Simulation summary

r²SCAN run on wurtzite MgS (remark: without LO-TO splitting) finished: highest optical phonon frequency at Γ = 340 cm^-1 [measured: MgS (Fm-3m): highest zone-centre phonon 240 cm⁻¹ (infrared spectroscopy)]
PET-OMAD-S (machine-learned potential) run on Pt2CuAl [P4/mmm] (remark: without LO-TO splitting) finished: highest optical phonon frequency at Γ = 260 cm^-1
GGA-PBEsol run on B2 AuZn (remark: without LO-TO splitting) finished: highest optical phonon frequency at Γ = 144 cm^-1
GGA-PBEsol run on HfNbC2 [P4/mmm] (remark: without LO-TO splitting) finished: highest optical phonon frequency at Γ = 629 cm^-1
r2SCAN+rVV10 run on Ba2La2N3Br [R-3m] (remark: without LO-TO splitting) finished: highest optical phonon frequency at Γ = 461 cm^-1
r²SCAN run on Ba2Bi2O2Se3 [C2/m] (remark: without LO-TO splitting) finished: highest optical phonon frequency at Γ = 545 cm^-1
PET-OMAD-S (machine-learned potential) run on B2 CsCl (remark: without LO-TO splitting) finished: highest optical phonon frequency at Γ = 91 cm^-1 [measured: CsCl (Pm-3m): highest zone-centre phonon 101 cm⁻¹ (film, far-infrared transmission)]
r²SCAN run on Si2CGe [I-42d] (remark: without LO-TO splitting) finished: highest optical phonon frequency at Γ = 701 cm^-1
r2SCAN+rVV10 run on Ca3Ru(CN)4 [R3m] (remark: without LO-TO splitting) finished: highest optical phonon frequency at Γ = 1878 cm^-1
GGA-PBEsol run on vacancy-ordered double perovskite Cs2SnBr6 [Fm-3m] (remark: without LO-TO splitting) finished: highest optical phonon frequency at Γ = 206 cm^-1 [measured: highest zone-centre phonon 222 cm⁻¹ (298 K, nu3 (t1u) mode)]
PET-OMAD-S (machine-learned potential) run on TiTaVC2 [R3m] (remark: without LO-TO splitting) finished: highest optical phonon frequency at Γ = 670 cm^-1
PET-OMat-S (machine-learned potential) run on Zr2CB [P-3m1] (remark: without LO-TO splitting) finished: highest optical phonon frequency at Γ = 525 cm^-1